DFT results

* ordered Mg0.5Hg0.5Te (I-42d, No. 122): r²SCAN and r²SCAN+rVV10 ordinary index of refraction n_o (E ⊥ c) 2.754, index of refraction for c-polarized light 2.776
* Cu3CdMnSbO6 (C2, No. 5): r²SCAN+U calculated energy band gap 0.93 eV
* ordered Ba0.75Sr0.25Zn2 (P3m1, No. 156): r2SCAN meta-GGA g(E_F) 0.53 per eV per atom
* CuBiTe (C2/c, No. 15): BEEF-vdW density of states N(E) averaged over approximately E_F ± 0.4 eV 0.278 states/eV per atom
* RuIrNiAl3 (P3m1, No. 156), same cell size and shape as RuCoNiAl3: r2SCAN meta-GGA density of states N(E) averaged over approximately E_F ± 0.2 eV 0.387 states/eV per atom, direction-averaged Drude plasma frequency 4.685 eV, Drude plasma frequency for light polarized in the basal plane 4.667 eV, Drude plasma energy ħω_p along the c axis 4.721 eV, ⟨ρλ⟩ (orientational average) 14.48 10⁻¹⁶ Ω m², ab-plane ρ × λ 14.14 10⁻¹⁶ Ω m²
* SrIn2O4 (Pnma): B3LYP calculated energy band gap 3.61 eV; vs observed: band gap 3.6 eV (tunnel structure)
* MnZrO3 (R3c, No. 161): r2SCAN meta-GGA (remark: without LO-TO splitting) highest-frequency Γ mode without LO–TO splitting 729 cm⁻¹
* Hf4PdCu (110) (P4/mmm, No. 123), 6.7-Å-thick slab: DFT (PBEsol) density of states N(E) averaged over approximately E_F ± 0.2 eV 1.091 states/eV per atom
* ferroelectric orthorhombic HfO2, Al_Hf–La_Hf complex: r2SCAN meta-GGA (remark: the host may rearrange around Al_Hf–La_Hf(0)) metastable (0/1−) CTL above the VBM 0.85 eV
* TiS3 (Cmcm): HSE06+D3(BJ) calculated energy band gap 1.07 eV; vs observed: TiS3 (P21/m): band gap 1.0 eV
* La2Rh3PtGe4 (P-4m2, No. 115): r2SCAN meta-GGA Pt 5d PDOS per atom integrated over occupied states 8.9, occupied Pt 5d band center relative to the Fermi level -3.96 eV, Ge 4s PDOS per atom integrated over occupied states 1.4, occupied Ge 4s band center relative to the Fermi level -9.10 eV, Ge 4p PDOS per atom integrated over occupied states 2.7, occupied Ge 4p band center relative to the Fermi level -3.48 eV
* C2H6BaN4O5 (P21/c, No. 14): r²SCAN+rVV10 elastic constant C11 34.4 GPa, elastic constant C12 27.0 GPa, elastic constant C13 21.2 GPa, elastic constant C22 58.4 GPa, elastic constant C23 27.4 GPa, elastic constant C33 80.1 GPa
* TbPS4 (I41/acd, No. 142): r2SCAN meta-GGA E_f -1.23 eV atom⁻¹
* TlHo3Te2 (Immm), (001) surface: r²SCAN+rVV10 WF 3.17 eV
* SbTeS (P-1, No. 2): DFT (PBEsol) calculated energy band gap 0.00 eV
* C9H10ClF2NPd (P-1, No. 2): r²SCAN+rVV10 shifted to the HSE06 gap photon energy hν at the 1 per micron onset of direct absorption 4.25 eV, calculated absorption threshold measured from the band-gap energy 0.03 eV, photon energy hν at the 10 per micron onset of direct absorption 5.03 eV, α at 589 nm (direct transitions only) 0.00 per μm, maximum theoretical PV efficiency for a 0.5-micrometer-thick absorber (direct absorption only) 0.0 %
* Sr3Co2NbO9 (C2, No. 5): r²SCAN+U and HSE06 highest polar LO phonon frequency 831 cm⁻¹
* wurtzite ZnO (P63mc), electrons: HSE06 + SOC thermoelectric power at 600 K and a carrier density of 1e+18 cm⁻³ -406 μV K⁻¹, thermoelectric power at 600 K and a carrier density of 1e+19 cm⁻³ -216 μV K⁻¹, thermoelectric power at 600 K and a carrier density of 1e+20 cm⁻³ -72 μV K⁻¹
* Pb3Bi2Se6 (R-3m): rVV10 frequency of the lowest Γ-point optical mode (negative values denote imaginary frequencies) 22.09 cm⁻¹
* Y6CoSn2 (Imm2, No. 44): r2SCAN meta-GGA g(E_F) 0.39 per eV per atom
* Mg (0001) [P63/mmc] on a MgSiN2 (100) [Pna21] substrate: r²SCAN+rVV10 with HSE06 band edges (remark: this method failed a lab check: a barrier's change between two metals on one substrate) electron injection barrier 3.01 eV, hole injection barrier 2.58 eV
* CrSe2, 2D slab: HSE06 hybrid DFT (remark: not the ground state; doubtful: this k-mesh is coarse for a metal) WF 6.41 eV
* In4BiAs2Sb (P-4m2, No. 115): MACE-MPA-0 (machine-learned potential) arithmetic mean of the Voigt and Reuss shear moduli 15.03 GPa, E_VRH 40.42 GPa, single-crystal elastic constant C11 66.37 GPa, single-crystal elastic constant C12 24.26 GPa, single-crystal elastic constant C13 37.68 GPa, single-crystal elastic constant C33 57.87 GPa
* Ni6IrPd (P4/mmm, No. 123): r2SCAN meta-GGA nickel 3d density of states at the Fermi energy per eV per nickel atom 1.15, iridium 5d density of states at the Fermi energy per eV per iridium atom 0.83, palladium 4d density of states at the Fermi energy per eV per palladium atom 0.55
* GeGa2Te4 (R-3m, No. 166): r²SCAN+rVV10 frequency of the lowest Γ-point optical mode (negative values denote imaginary frequencies) -53.96 cm⁻¹
* Tl2TiCl2Br4 (C2/m, No. 12): r2SCAN meta-GGA E_f -1.44 eV atom⁻¹
* LaRhAgSn2 (P4/nmm, No. 129): r2SCAN meta-GGA imaginary part of the interband dielectric function at 3 eV 8.9, imaginary part of the interband dielectric function at 5 eV 7.5
* MnSc2ZrS6 (R3, No. 146): r2SCAN meta-GGA rms displacement of Mn along c at 298 K 0.112 Å, u_rms of Mn perpendicular to c at 298 K 0.106 Å, rms displacement of Sc along c at 298 K 0.090 Å, u_rms of Sc perpendicular to c at 298 K 0.091 Å, rms displacement of Zr along c at 298 K 0.085 Å, u_rms of Zr perpendicular to c at 298 K 0.089 Å
* Ca3AuGa3Sn2 (P-62m, No. 189): r2SCAN meta-GGA real part of the dielectric constant at a wavelength of 633 nm -2.7, optical dielectric constant (imaginary part, 633 nm) 34
* MnNiPd3 (Cmcm, No. 63): r²SCAN + SOC orbital moment μ_L of Ni for b-axis magnetisation 0.050 μ_B
* Ba2EuReO6 (Fm-3m, No. 225): r2SCAN meta-GGA nearest-neighbour Re–O distance 1.94 Å, nearest-neighbour Eu–O distance 2.32 Å, nearest-neighbour Ba–O distance 3.01 Å
* BeCdSi2P4 (I-4, No. 82): r2SCAN meta-GGA maximum Pockels coefficient r_max 2.52 pm/V, maximum n³r 72.4 pm/V, max. EO figure of merit n³r/ε_r (ε_r parallel to the field) 6.47 pm/V